{"compound": "tetragonal Ti₄VGe₃", "space_group": "I4/mcm, no. 140", "system": "(101) slab, film 4.4 angstroms in thickness", "method": "HSE12s", "E_vac − E_F [eV]": 3.89}
{"compound": "Co₅NiGa₆", "system": "film, in (010) orientation,, t_film ≈ 12 Å, surface ∥ parent {110}_cubic", "method": "mBEEF", "magnetic moment per atom [μB/atom]": 0.42}
{"compound": "tetragonal cerium(IV) orthosilicate", "space_group": "I4₁/amd, no. 141", "system": "oxygen interstitial", "method": "r2SCAN with HSE06 band edges", "zero-phonon line for electron capture in charge state +1 [eV]": 2.16, "d_FC (electron capture, initial charge state +1) [eV]": 1.10, "average vibrational quantum for electron capture by a centre of charge +1 [meV]": 51, "lower bound on the Huang–Rhys factor S for electron capture in charge state +1": 21.5, "classical CC-diagram barrier to nonradiative electron trapping by a defect of charge +1 [eV]": 0.25, "free-to-bound emission peak (radiative electron capture, initial q = +1) [eV]": 1.05}
{"compound": "monoclinic HgAu₂S₂", "space_group": "C2/m, no. 12", "method": "r2SCAN with spin–orbit coupling", "energy separation of the spin-split valence bands [meV]": 0.00, "valence-band spin-splitting constant [eV Å]": 0.00, "SOC-induced conduction-band spin splitting [meV]": 0.00, "CB spin-splitting coefficient α [eV Å]": 0.00}
{"compound": "Ta/AlGaSb₂(110) interface", "method": "r2SCAN with HSE06 band edges", "remark": "this method failed a lab check: a barrier's change between two contacts on one III–V crystal; this method failed a lab check: a barrier's change between two nitrides or other such compounds on Si or Ge", "barrier height Φ_Bn [eV]": 0.35, "barrier height Φ_Bp [eV]": 0.50}
{"compound": "Zr3NbC4", "space_group": "R-3m", "system": "(0001) surface, ending in half a plane of Nb over C", "method": "r2SCAN", "average surface stress (f_xx + f_yy)/2 (positive in tension) [N/m]": -2.7}
{"compound": "tetragonal Ta₂FePtSn₂", "space_group": "I4̄2d, no. 122", "system": "arsenic substituting for tin", "method": "r2SCAN with HSE06 band edges", "remark": "further charges may be stable", "(0/+) level relative to the valence band maximum [eV]": 1.40, "(0/+) level's depth below the conduction band minimum [eV]": 0.01}
{"compound": "beta-Ga2Se3", "space_group": "Cc", "system": "+1.6% biaxial strain in the (001) plane", "method": "PET-OMAD-S+D3(BJ) (machine-learned potential)", "atomic volume [Å³ per atom]": 23.6, "measured": "unstrained Ga2Se3 (Cc): volume 24.56 Å³/atom (diffraction)"}